Computed values

compound	space group	case	experimental value	functional	theoretical energy band gap [eV]
C2H12O4S	P2_1/c	-	-	HSE06	6.4
cubic π-SnS	-	treated as non-magnetic	SnS (cubic, P213): optical gap 1.68 eV (film, chemical bath deposited, highest bath temperature)	r2SCANh	2.1
Al3AsSb2	P3m1	at 2 GPa	-	HSE06	1.2
Sr5SnSi2	I4/mcm	-	-	r2SCAN	0.0
SrLaAu4Sn4	P4mm	-	-	PBEsol	0.0
Ag3Al	Pm-3m	-	-	HSE06	0.0
MgNb2O6	Pbcn	-	optical gap 4.2 eV (single crystal, 15 K, optical absorption edge)	GW (G₀W₀@r2SCAN)	5.6
GdYCu2O2Te2	P4mm	-	-	HSE06	2.1
rhombohedral Ca3SiO5	R3m	-	-	HSE06	5.3
PdAg	Pmmn	on the lattice of AuAg	-	r2SCAN	0.0
Ca4Hf3O10	I4/mmm	-	-	HSE06	5.1
MnScGaS4	Pnma	-	-	HSE06	2.5